{"formula": "SrCrF4 (KBrF4 type, I4/mcm, Z = 4)", "source": "measured", "volume of the conventional unit cell [Å³]": 351.4}
{"formula": "La2Sn2O7 (pyrochlore, Fd-3m, 88 atoms per cell, neutron powder diffraction)", "source": "measured", "volume of the conventional unit cell [Å³]": 1226}
{"formula": "Mg23Al30 (ε, R-3, hexagonal axes, 159 atoms per cell, hexagonal cell of rhombohedral crystal, X-ray diffraction)", "source": "measured", "volume of the conventional unit cell [Å³]": 3098}
{"formula": "BaCrO3 (4H, P63/mmc, 20 atoms per cell)", "source": "measured", "volume of the conventional unit cell [Å³]": 259.6}
{"formula": "Pr (ccp, Fm-3m, 4 atoms per cell, 298 K)", "source": "measured", "volume of the conventional unit cell [Å³]": 135.5}
{"formula": "LaTeCl (P4/nmm, Z = 2, X-ray diffraction)", "source": "measured", "volume of the conventional unit cell [Å³]": 168.8}
{"formula": "In2Pd2O7 (pyrochlore, Fd-3m, 88 atoms per cell)", "source": "measured", "volume of the conventional unit cell [Å³]": 975.9}
{"formula": "IrSb (NiAs type, P63/mmc, Z = 2, 298 K)", "source": "measured", "volume of the conventional unit cell [Å³]": 75.66}
{"formula": "Cs5GeP3 (Pnma, Z = 4, diffraction)", "source": "measured", "volume of the conventional unit cell [Å³]": 1340}
{"formula": "LiH4C6NO3 (C2/c, 120 atoms per cell, 130 K, diffraction)", "source": "measured", "volume of the conventional unit cell [Å³]": 1252}
{"formula": "NdB3H12 (Fm-3c, 128 atoms per cell, 298 K, diffraction)", "source": "measured", "volume of the conventional unit cell [Å³]": 1478}
{"formula": "CuNbN2 (R-3m, hexagonal axes, Z = 3, powder)", "source": "measured", "volume of the conventional unit cell [Å³]": 148.6}
{"formula": "BaMg2Sb2 (P-3m1, 5 atoms per cell, diffraction)", "source": "measured", "volume of the conventional unit cell [Å³]": 159.6}
{"formula": "B2H4C6SeN2Cl6 (C2/c, Z = 4, 296 K, diffraction)", "source": "measured", "volume of the conventional unit cell [Å³]": 1353}
{"formula": "C6H4O3N8 (C2/c, Z = 4, 293 K, diffraction)", "source": "measured", "volume of the conventional unit cell [Å³]": 931.9}
{"formula": "Ba2NaTcO6 (cubic ordered perovskite, Fm-3m, 40 atoms per cell)", "source": "measured", "volume of the conventional unit cell [Å³]": 570.1}
{"formula": "NpSb (NaCl type, Fm-3m, 8 atoms per cell)", "source": "measured", "volume of the conventional unit cell [Å³]": 244.3}
{"formula": "Fe4N (cubic, Fe4N type, Pm-3m, Z = 1, 5.69% N)", "source": "measured", "volume of the conventional unit cell [Å³]": 54.38}
{"formula": "SrVO3 (cubic perovskite, Pm-3m, Z = 1, powder X-ray diffraction)", "source": "measured", "volume of the conventional unit cell [Å³]": 56.71}
{"formula": "Mn7Sb10Br8O18 (P-1, 43 atoms per cell, 293 K, diffraction)", "source": "measured", "volume of the conventional unit cell [Å³]": 838.5}
{"formula": "La3Te4 (Th3P4 type, I-43d, Z = 4)", "source": "measured", "volume of the conventional unit cell [Å³]": 894.2}
{"formula": "Y2C (R-3m, hexagonal axes, 9 atoms per cell)", "source": "measured", "volume of the conventional unit cell [Å³]": 203.5}
{"formula": "C16H13NO2 (P-1, Z = 2, 150 K, diffraction)", "source": "measured", "volume of the conventional unit cell [Å³]": 566}
{"formula": "CdSe (wurtzite, P63mc, Z = 2)", "source": "measured", "volume of the conventional unit cell [Å³]": 112.2}